{"compound": "Ru5Ta4Sc", "space_group": "P4/mmm, tetragonal", "method": "r²SCAN", "Sc-site Vzz [×10²¹ V/m²]": -0.31, "asymmetry parameter of the electric field gradient at Sc": 0.00, "absolute value of eQV_zz/h at the scandium nucleus [MHz]": 1.66, "Sc NQR frequency ν_NQR (highest line) [MHz]": 0.356}
{"compound": "NdLi3Sb2", "space_group": "P-3m1, trigonal", "method": "r²SCAN", "abs. cross section per particle volume (small sphere in water, 400–700 nm) [μm²/μm³]": 12, "abs. cross section per particle volume (small sphere in water, 700–1350 nm) [μm²/μm³]": 2.7}
{"compound": "RhPtCuS4", "space_group": "Imma, orthorhombic", "method": "r²SCAN", "average Bader charge of Cu [e]": 0.58, "average Bader charge of Pt [e]": 0.55, "average Bader charge of Rh [e]": 0.64, "average Bader charge of S [e]": -0.44}
{"compound": "InHf", "space_group": "P4/mmm, tetragonal", "method": "r²SCAN", "E_form [eV atom⁻¹]": -0.26}
{"compound": "SmPm2Cs3Te6", "space_group": "C2/m, monoclinic", "method": "r2SCAN+rVV10", "energy separation between the two highest valence bands [eV]": 0.00}
{"compound": "HgZn3Se4", "space_group": "Pmn21", "method": "r2SCAN and r2SCAN+rVV10", "refractive index for polarisation parallel to the a-axis": 2.676, "n (E ∥ b)": 2.658, "n (E ∥ c)": 2.698}
{"compound": "ScGeNbO6", "space_group": "P42nm, tetragonal", "method": "r²SCAN", "me* (DOS) [mₑ]": 1.7, "effective density of states in the conduction band at 300 K [cm^-3]": 5.7e+19, "energy offset of the second conduction band from the first [eV]": 0.81, "hole effective mass [mₑ]": 1.9, "mh* (DOS) [mₑ]": 1.9, "300 K effective density of valence-band states NV [cm^-3]": 6.7e+19}
{"compound": "Rh2Pd3PtFe2", "space_group": "Pmmm, orthorhombic", "method": "r²SCAN", "total magnetic moment per atom [Bohr magnetons per atom]": 1.23}
{"compound": "Cu7Ag", "space_group": "C2/m", "method": "r²SCAN", "N(EF) [per eV per atom]": 0.29}
{"compound": "InCuEr", "space_group": "P-62m, hexagonal", "method": "r²SCAN", "ε2 at 3 eV excluding the intraband (Drude) term": 13, "ε2 at 5 eV excluding the intraband (Drude) term": 6.1}
{"compound": "PdTe5(100) surface", "space_group": "P2/m, monoclinic", "system": "t_film = 10.2 Å", "method": "r²SCAN", "surface formation energy [J m⁻²]": 0.27}
{"compound": "RhLaAs", "space_group": "I41md, tetragonal", "method": "r²SCAN", "mean ε2 over 800–2500 nm (interband only, no Drude term)": 20}
{"compound": "CaAg3In2", "space_group": "Cmcm", "method": "r²SCAN", "Ag 4d orbital occupancy per atom": 9.8, "centroid of the occupied Ag 4d PDOS (EF = 0) [eV]": -5.11, "In 5s orbital occupancy per atom": 1.3, "centroid of the occupied In 5s PDOS (EF = 0) [eV]": -5.74, "In 5p orbital occupancy per atom": 2.6, "centroid of the occupied In 5p PDOS (EF = 0) [eV]": -2.80}
{"compound": "InAu3Mg4Sr2", "space_group": "P-4m2, tetragonal", "method": "r²SCAN", "spectral width of the indefinite-permittivity range [eV]": 0.00, "mean ε2 over 800–2500 nm (interband only, no Drude term)": 36}
{"compound": "ilmenite-type TiMgO3", "system": "ε_biax = +3% in the (11-20) plane", "lab value": "unstrained TiMgO3 (R-3): highest zone-centre phonon = 714 cm⁻¹ (powder, 293 K, Raman spectroscopy)", "method": "r²SCAN", "remark": "without LO-TO splitting", "highest Γ-point phonon frequency [cm⁻¹]": 702}
{"compound": "FeMn", "space_group": "Pmma, orthorhombic", "method": "PBEsol+DMFT at 600 K with a fixed double counting, paramagnetic", "band gap of the paramagnetic state from DMFT [eV]": 0.0, "largest instantaneous local magnetic moment along one axis from DMFT [μ_B]": 3.48, "maximum persistent local magnetic moment along one axis in the paramagnetic state (DMFT) [μ_B]": 3.22}
{"compound": "chalcopyrite GaLiTe2", "method": "r²SCAN", "NLO coefficient d_powder [pm/V]": 40.9, "maximum second-order NLO coefficient d for co-polarized fundamental and SH waves [pm/V]": 55.8, "Miller's ratio [pm/V]": 0.225}
{"compound": "NiSi3P4", "space_group": "I-42m, tetragonal", "method": "r2SCAN+rVV10", "E_form [eV atom⁻¹]": -0.29}
{"compound": "Pt3Ta2S8(010) surface", "space_group": "Pbam, orthorhombic", "system": "S termination above Pt and S", "method": "r²SCAN", "direction-averaged surface stress (tensile positive) [N/m]": 0.1}
{"compound": "Ir2TaMg", "space_group": "Pmmm, orthorhombic", "method": "r²SCAN", "Mg-site Vzz [×10²¹ V/m²]": 0.30, "asymmetry parameter of the electric field gradient at Mg": 0.85, "absolute value of eQV_zz/h at the magnesium nucleus [MHz]": 1.44, "Mg NQR frequency ν_NQR (highest line) [MHz]": 0.389, "Ta-site Vzz [×10²¹ V/m²]": 3.07}
{"compound": "NaYb(BH4)4", "space_group": "C2/c", "method": "r²SCAN", "modulus of elasticity in shear [GPa]": 3.9, "E [GPa]": 10.1, "Poisson's ratio": 0.28, "crystal density [g/cm^3]": 1.91, "bulk modulus under hydrostatic loading [GPa]": 7.0, "A^U": 1.7}
{"compound": "CuMg30MnO32", "space_group": "P4/mmm", "method": "r2SCAN+U", "300 K effective density of valence-band states NV [cm^-3]": 4.3e+20, "energy separation to the next valence band of the same spin [eV]": 0.17, "magnitude of the VBM offset between spin channels [eV]": 0.48}
{"compound": "KYb3F10", "space_group": "Fm-3m", "method": "r²SCAN", "K-site Vzz [×10²¹ V/m²]": 0.00}
{"compound": "SiP", "space_group": "R-3m", "method": "r2SCAN+rVV10 shifted to the HSE06 gap", "index of refraction at 589 nm for light polarized perpendicular to the c-axis": 3.39, "nc(589 nm)": 3.17}